compound	symmetry	system	experimental value	functional	remark	total magnetic moment per atom [Bohr magnetons per atom]
NiPtPb3	Pnma	-	-	PBEsol	-	0.00
CaLaMo2O6	Pm	-	-	r2SCAN+U	-	0.00
cubic EuTiO3	-	-	EuTiO3 (I4/mcm): saturation moment per atom = 1.386 μB (powder, in a saturating field, 1.3 K, saturation magnetisation above 1.4 T)	r2SCAN	-	0.00
GdAuSe2	P-421m	-	-	r2SCAN	-	0.00
C16H12Br2CuN2O2	P-1	-	-	r2SCAN+rVV10	-	0.00
MnP4O11	P2_1/c	-	-	r2SCAN+U	-	0.00
Ce3Ga3Ge2O10S3	P-62c	-	-	PBE0	-	0.14
YbFe5P3	Pnma	-	-	r2SCAN	-	0.00
Ba5In2	Ibam	-	-	r2SCAN	-	0.00
SrPbFeNbO6	F-43m	-	-	PBEsol+U	not the ground state	0.50
apatite-type Ca5(PO4)3Br	-	-	-	r2SCAN	-	0.00
Sc2TcCo	Fm-3m	-	-	r2SCAN+rVV10	-	0.00
Rb2ZnO2	Ibam	-	-	r2SCAN+rVV10	-	0.00
Tl4SrPbTi2S8	P2	-	-	r2SCAN+rVV10	-	0.00
NiCoTe3	P312	-	-	r2SCAN+rVV10	the magnetic order is undecided	0.03
Pd5Te	C2/m	-	-	r2SCAN+rVV10	-	0.00
SrNiPuO6	C2/c	-	-	r2SCAN+U	-	0.00
Co6Fe3Al2In	Immm	-2.25% uniaxial strain along [100]	-	r2SCAN	-	1.28
K2MnGeF6	R-3	spins up-up-down	-	PBEsol	-	0.17
Li2SiTeS2	Cmc21	-	-	r2SCAN	-	0.00
Y2Co2Ni15	R-3m	-	-	r2SCAN	-	0.59
NiPtGeO5	P-1	-	-	r2SCAN+U	-	0.00
ZrVGe2	Cmcm	-	-	r2SCAN	-	0.00
Li3Ce3HfSe8	R-3m	-	-	r2SCAN+rVV10	-	0.20